DFT results

Formula  Space group  Method  Mean linear thermal expansion at 300 K by a learned potential [10⁻⁶/K]  Mean linear thermal expansion from 300 to 1000 K by a learned potential [10⁻⁶/K]  Mean Grüneisen parameter at 300 K by a learned potential  Thermal pressure coefficient at 300 K by a learned potential [MPa/K]  Thermal expansion along a at 300 K by a learned potential [10⁻⁶/K]  Thermal expansion along b at 300 K by a learned potential [10⁻⁶/K]  experiment
La3 Te4  I-43d, no. 220  a learned potential, quasi-harmonic to first order, on a structure that the potential relaxed and DFT didn't  14.9  15.1  2.07  2.67  14.9  14.9  Grüneisen parameter = 1.76 (295 K, experimental thermodynamic value from Delaire et al. 2009)